First-principles data

## RbLiWO₄ in P6₃, No. 173
r2SCAN results
total (electronic + ionic) dielectric constant: 5.9

## ScInN₂ in R-3m, No. 166, +1.5% uniaxial deformation along [0001]
PBE results
total (electronic + ionic) dielectric constant: 52.7

## pyrite-type OsS2 in Pa-3
r2SCAN results
total (electronic + ionic) dielectric constant: 19.0

## tetragonal perovskite RbCdF₃
r2SCAN results
total (electronic + ionic) dielectric constant: 9.3

## TbBiTe3 in R-3m
r2SCAN+rVV10 results
total (electronic + ionic) dielectric constant: 36.3

## B1 KH
PBEsol results
total (electronic + ionic) dielectric constant: 7.8

## Y₂AsO₃F₃ in P-1, No. 2
r2SCAN+D4 results
total (electronic + ionic) dielectric constant: 7.7

## TaNbN2 in Imm2
PBE results
remark: doubtful
total (electronic + ionic) dielectric constant: 25.9

## KB₅C in P4mm, No. 99
r2SCAN results
total (electronic + ionic) dielectric constant: 6.7

## K₂ClBr in R-3m, No. 166, (0001) biaxial strain, ε = -1%
PBEsol results
total (electronic + ionic) dielectric constant: 5.1

## CsKCl2F2 in P4/mmm
r2SCAN results
total (electronic + ionic) dielectric constant: 11.3

## TiSi₃O₈ in Cmmm, No. 65
PBEsol results
total (electronic + ionic) dielectric constant: 22.7

## LiNbO3-type ZnTiO₃
r2SCAN results
total (electronic + ionic) dielectric constant: 34.0
experiment: ZnTiO3 (ilmenite, R-3): static permittivity 19 (ceramic, microwave, 10 GHz)

## NaGaTe2 in I4/mcm
r2SCAN+rVV10 results
total (electronic + ionic) dielectric constant: 16.2

## CsNaCl₂ in R-3m, No. 166, (0001) biaxial strain, ε = -1.5%
PBE results
total (electronic + ionic) dielectric constant: 7.2

## InBr in Cmcm, No. 63
r2SCAN results
total (electronic + ionic) dielectric constant: 54.8
experiment: static permittivity 34.7

## SiC₃ in P-4m2, No. 115, (001) biaxial strain, ε = +1.5%
PBEsol results
total (electronic + ionic) dielectric constant: 8.8

## Rb₃TlCl₄ in P4/mmm, No. 123
r2SCAN+rVV10 results
total (electronic + ionic) dielectric constant: 13.5

## Zn₃S₂Se in P3m1, No. 156, (11-20) biaxial strain, ε = -2.4%
PBE results
total (electronic + ionic) dielectric constant: 9.5

## AlInN₂ in Cm, No. 8, (001) biaxial strain, ε = -0.75%
PBEsol results
remark: doubtful
total (electronic + ionic) dielectric constant: 10.8

## CdSiP₂ in Pmc2₁, No. 26
r2SCAN+rVV10 results
total (electronic + ionic) dielectric constant: 11.7

## Tl₃ScF₆ in R-3, No. 148
r2SCAN results
total (electronic + ionic) dielectric constant: 21.5

## Se₂S in C2, No. 5, (001) biaxial strain, ε = -3%
PBE+D3(BJ) results
remark: doubtful
total (electronic + ionic) dielectric constant: 19.8

## Si2P2O in Cmc21
PBEsol results
total (electronic + ionic) dielectric constant: 10.5

## Ge3SiO8 in C2, -1.6% biaxial strain in the (010) plane
PBE results
total (electronic + ionic) dielectric constant: 5.3

## LiBSnO₄ in I-4, No. 82
PBEsol results
total (electronic + ionic) dielectric constant: 7.6

## YScInN₃ in P3m1, No. 156, ε = -3% along [0001], all other strain components zero
PBEsol results
total (electronic + ionic) dielectric constant: 39.5

## Cs₃NbO₈ in I-42m, No. 121, constrained to the Rb₃NbO₈ lattice
r2SCAN results
total (electronic + ionic) dielectric constant: 6.4

## Rb₂C₃O₃ in P-62m, No. 189
r2SCAN results
total (electronic + ionic) dielectric constant: 5.2

## Ge₃SeS₂ in Cmc2₁, No. 36
r2SCAN results
total (electronic + ionic) dielectric constant: 14.0

## LiMg₆GaO₈ in P4/mmm, No. 123, +1% uniaxial deformation along [110]
PBE results
total (electronic + ionic) dielectric constant: 17.4

## cubic La₂O₃, (111) biaxial strain, ε = +1.6%
r2SCAN results
total (electronic + ionic) dielectric constant: 18.3
experiment: La2O3 (Ia-3): static permittivity 16 (film, 9 nm, MOS capacitance at room temperature)